We ran r2SCAN+rVV10 on KF·2H$_{2}$O (Pmc2$_{1}$, #26) and found that its bulk modulus is 26 GPa. When the La-Rh-Au compound LaRhAu$_{2}$ (C2/c, #15) is calculated with r²SCAN, the mean interband ε2 from 800 to 2500 nm is 29. We ran HSEsol on scheelite-type RbTcO4 (I41/a) and found that its volume is 18.4 Å³ per atom. In experiments on RbTcO4 (I41/a), the volume is 18.70 Å³/atom (diffraction). When Cr$_{3}$SeI$_{7}$ (P3m1, #156) is calculated with r2SCAN+U+rVV10, the field gradient Vzz (Cr) is -0.84 ×10²¹ V/m², the field gradient's asymmetry (Cr) is 0.08, the quadrupole coupling size (Cr) is 3.03 MHz, the highest NQR line (Cr) is 1.52 MHz, the field gradient Vzz (Se) is -5.85 ×10²¹ V/m² and the field gradient's asymmetry (Se) is 0.00. We ran r²SCAN on ScIn(BO$_{3}$)$_{2}$(10-14) (R-3, #148) (terminated by 2 O over ScInB$_{2}$O$_{2}$) and found that its calculated gap at face is 3.89 eV. When AsS$_{2}$ (100) [P2$_{1}$] with a Pt (111) [Fm-3m] overlayer is calculated with r2SCAN+rVV10 with HSE06 band edges (remark: this method failed a lab check: a barrier's change between two metals on one substrate), the electron barrier is 1.13 eV and the hole barrier is 0.918 eV. We ran r2SCAN+SOC on SnP$_{4}$ (tin phosphide) (P2$_{1}$/c, #14) (remark: The undoped crystal's own electrons and holes change the coefficient by 10 μV/K or more up to 10²⁰ per cm³ at 300 K, up to 10²⁰ at 600 K and up to 10²¹ at 900 K, and the second set's often at heavier doping and lower temperature too. Those values, of which some even have their sign reversed, hang on the overlap, and on giving electrons and holes the same relaxation time. r2SCAN can close a real gap. HSE06 gives these bands no gap) and found that its undoped Seebeck coefficient with scattering by density of states (300 K) is 68 μV/K, its undoped Seebeck coefficient with scattering by density of states (600 K) is 74 μV/K and its undoped Seebeck coefficient with scattering by density of states (900 K) is 70 μV/K. We ran r2SCAN with HSE06 band edges on the Li$_\text{Sr}$ defect in SrTiSiO$_{5}$ (C2/c, #15) (growth conditions most conducive to defect formation) and found that its formation energy with Fermi level in mid gap is 0.97 eV. When the Ca-La-Zn compound Ca$_{2}$LaZn$_{3}$ (P4/mmm, #123) is calculated with r²SCAN, the bulk modulus is 39 GPa. When the Ti$_\text{Cr}$ defect in PdCr$_{2}$Te$_{4}$ (palladium chromium telluride) (I4$_{1}$/amd, #141) (on 1 of 8 sublattice sites) is calculated with vdW-DF2 (remark: doubtful: it includes the strain energy of another functional's geometry), the substitution energy is -1.19 eV. When InBr (indium bromide) (Cmcm, #63) is calculated with r²SCAN, the volume is 32.5 Å³ per atom. As measured, it has a volume of 32.67 Å³/atom (diffraction). When Cd3Be5S4Se4 (P3m1) (at 12 GPa) is calculated with r2SCAN+D4, the mean electron mass is 0.33 electron masses. When BeCdSn$_{2}$As$_{4}$ (beryllium cadmium tin arsenide) (I-4, #82) is calculated with r2SCAN+rVV10, the hole mass (in the ab plane) is 0.29 m_e and the hole mass (along c) is 0.37 m_e. We ran r²SCAN on CoIr2Te4 (Fd-3m) and found that its energy of formation is -0.23 eV per atom. When BaGdCl$_{5}$ (barium gadolinium chloride) (C2/c, #15) is calculated with r2SCAN+rVV10, the electrons per atom (filled shells, Ba 5p) is 6.0, the band centre from the valence band top (filled shells, Ba 5p) is -11.05 eV, the electrons per atom (filled shells, Gd 5d) is 1.6, the electrons per atom (filled shells, Gd 4f) is 7.1, the band centre from the valence band top (filled shells, Gd 4f) is -3.75 eV and the electrons per atom (filled shells, Cl 3p) is 5.6. We ran r2SCAN+U on RbNpTaO6 (Imma) and found that its energy of formation is -2.94 eV per atom. We ran PBEsol+DMFT on FeIn2 (Fmmm) (on the lattice of FeSn2) and found that its largest lasting moment of a d shell in the paramagnet is 1.546 μB, its largest instantaneous moment of a d shell is 2.182 μB and its mass enhancement of the quasiparticles is 3.763. We ran PBEsol+SOC on NiAs-type PtSb (P63/mmc) and found that its superconducting gap is 0.24 meV, its gap spread is 77 %, its London penetration depth is 41 nm, its coherence length is 420 nm, its Sommerfeld coefficient with phonon enhancement is 3.6 mJ/(K² mol of formula units) and its states of both spins at Fermi level is 0.47 per eV per atom. We ran optPBE-vdW on wurtzite InN (P63mc) (+2.25% shear strain between [1-100] and [11-20]) and found that its energy relative to the unstrained cell is 1.276 meV/atom and its shear stress is 1.148 GPa. When K2HfI2Br4 (I4/mmm) is calculated with r2SCAN+rVV10, the energy above hull is 26 meV/atom, the cohesive energy is 3.57 eV/atom, the density is 4.37 g/cm³ and the formation energy with spin-orbit coupling is -1.637 eV/atom. When ZnCdH$_{2}$O$_{2}$F$_{2}$ (Pm, #6) is calculated with HSE, the calculated smallest direct gap is 4.193 eV. We ran r2SCAN with HSE06 band edges on the N$_\text{O}$ defect in β-MgSO$_{4}$ (4c lattice site at (0.35, 0.25, 0.46) in reduced coordinates) and found that its transition level above valence band (+1/0) is 1.16 eV, its transition level below conduction band (+1/0) is 6.68 eV, its transition level above valence band (0/-1) is 3.02 eV and its transition level below conduction band (0/-1) is 4.82 eV. We ran r2SCAN+rVV10 with HSE06 band edges on H vacancy in Zr(HPO4)2·H2O (P21/c) (site 4e at 0.31 0.72 0.83, in the growth that favours it most) (remark: further charges may be stable; The perfect crystal gains by a distortion that a defect or a carrier set off in another calculation, so it is probably unstable at 0 K, and these numbers are for the undistorted form) and found that its formation energy with Fermi level at valence band top (charge 0) is 1.01 eV and its formation energy with Fermi level at valence band top (charge -1) is 3.67 eV. We ran r2SCAN+rVV10 on K3Pr2DyTe6 (C2/m, no. 12) and found that its nearest neighbours (Dy–Te) is 3.10 Å, its nearest neighbours (Pr–Te) is 3.20 Å and its nearest neighbours (K–Te) is 3.47 Å.